r2SCAN predicts that Ta₂BeB₆ (P6mm, No. 183) has a density of 9.11 g/cm³, a cohesive energy of 6.77 eV/atom and a states at Fermi level of 0.16 per eV per atom.
PET-OMat-S (machine-learned potential) gives TaNbN (P4/nmm, No. 129) a volume of 13.4 Å³/atom.
PET-OMAD-S (machine-learned potential) predicts that VW₃ (Fm3̄m, No. 225) has a formation energy of -0.07 eV/atom.
r2SCAN gives In(SH)S (Pmn21) a static dielectric constant of 10.3.
r2SCAN+U gives Pr₂CoGaO₆ (R3̄, No. 148) (temperature: 300) a lattice thermal conductivity in its best direction at 300 K by the Boltzmann equation in r2SCAN+U of 3.76 W/(m K), a mean lattice thermal conductivity with one isotope of each element at 300 K by the Boltzmann equation in r2SCAN+U of 3.15 W/(m K), a share of the heat-carrying phonons' scattering that is by four-phonon collisions at 300 K by the Boltzmann equation in r2SCAN+U of 16 %, a free path beyond which half of the heat is carried at 300 K by the Boltzmann equation in r2SCAN+U of 9.5 nm, a lattice thermal conductivity along a at 300 K by the Boltzmann equation in r2SCAN+U of 2.84 W/(m K) and a lattice thermal conductivity along b at 300 K by the Boltzmann equation in r2SCAN+U of 2.84 W/(m K).
SevenNet-l3i5 (machine-learned potential) gives Sb₂TiFeO₆ (Pmm2, No. 25) (remark: not the ground state) a lowest optical phonon at the zone centre (negative if imaginary) of -143.1 cm⁻¹.
HSE06 predicts that TiSiO4 (P63mc) has a calculated least direct gap of 5.85 eV.
r2SCAN predicts that EuTa2NbO6 (Immm) has a magnetic moment of 0.70 μB/atom.
r2SCAN predicts that MnPtGe (P6̄2m, No. 189) (remark: the magnetic order is undecided) has a magnetic moment of 0.00 μB/atom. As measured, MnPtGe (P-62c) has a saturation moment per atom of 1.1 μB (powder, 1.8 K, SQUID magnetometry).
r2SCAN predicts that Li₅Cr₂H₁₃ (P1, No. 1) has a volume of 8.0 Å³/atom.
LDA predicts that K₃Ba (Fm3̄m, No. 225) has a formation energy of 0.14 eV/atom.
r2SCAN+rVV10 predicts that CaTeBrF (P4/nmm, No. 129) has a least plasma energy over polarisations of 0.01 eV, a share of sunlight that a flat surface absorbs of 66 %, a plasmonic quality −ε1/ε2 at 1550 nm of 5.42, a reflectance at 1550 nm of 66 % and a contrast of the reflectance between polarisations at 1550 nm of 83 points.
HSE06 predicts that Hg₂As₃Br (C2/c, No. 15) has a calculated band gap of 1.48 eV.
r2SCAN gives AlB2-type molybdenum diboride a lattice constant a of 3.019 Å, a lattice constant c of 3.330 Å, a density of 7.431 g/cm³ and a mean distance to the nearest neighbour of 1.965 Å. In the lab, it shows a = 3.05, c = 3.113 Å (AlB2 type, high-temperature form) and a density of 7.78 g/cm³ (hexagonal, theoretical density).
r2SCAN+rVV10 predicts that Mg₂SBr₂ (P3̄m1, No. 164) has a density of 3.52 g/cm³, an energy above competing phases of 8 meV/atom and a cohesive energy of 3.63 eV/atom.
LDA gives a two-dimensional crystal of Bi₂Te₂Se a calculated band gap of 0.82 eV.
PBEsol gives K₂HgO₂ (I4/mmm, No. 139) an elastic constant C33 of 100.7 GPa, an elastic constant C44 of 11.04 GPa, a Poisson's ratio (Hill average) of 0.289, a longitudinal speed of sound in a polycrystal of 3.299 km/s, a transverse speed of sound in a polycrystal of 1.796 km/s and an elastic Debye temperature of 215.7 K.
PBE gives CaMnP₂ (I4̄2d, No. 122) a volume of 20.8 Å³/atom.
r2SCAN gives Ni4GeSi3 (Pm) a density of 6.64 g/cm³, an energy above competing phases of 23 meV/atom, a cohesive energy of 4.97 eV/atom and a states at Fermi level of 0.26 per eV per atom.
r2SCAN gives Sc₂PH₂ (P3̄m1, No. 164) a density of 3.11 g/cm³, an energy above competing phases of 33 meV/atom, a cohesive energy of 4.32 eV/atom and a states at Fermi level of 0.29 per eV per atom.
PBEsol predicts that WVSi₄ (P4/mmm, No. 123) has a density of 7.417 g/cm³, a mean distance to the nearest neighbour of 2.541 Å, a lattice constant a of 3.159 Å, a lattice constant c of 7.786 Å and a mean distance from the V site to its 10 nearest neighbours of 2.557 Å.
r2SCAN+rVV10 predicts that MnBrCl (P3m1) has a largest atomic moment of 4.44 μB, a magnetisation of 0.00 T and a lead of parallel spins over the best other order of -4 meV per magnetic atom.
PBE gives CsNaSiAs₂ (Cmme, No. 67) a formation energy of -0.44 eV/atom.
PBE0 predicts that zinc-blende mercury selenide (F4̄3m, No. 216) (at 6 GPa) (remark: doubtful: the k-mesh, or the interpolation on it, may be too coarse) has a calculated band gap of 0.55 eV. When HgSe (F-43m) at ambient pressure is measured, the band gap is 0.0 eV (zero-gap material).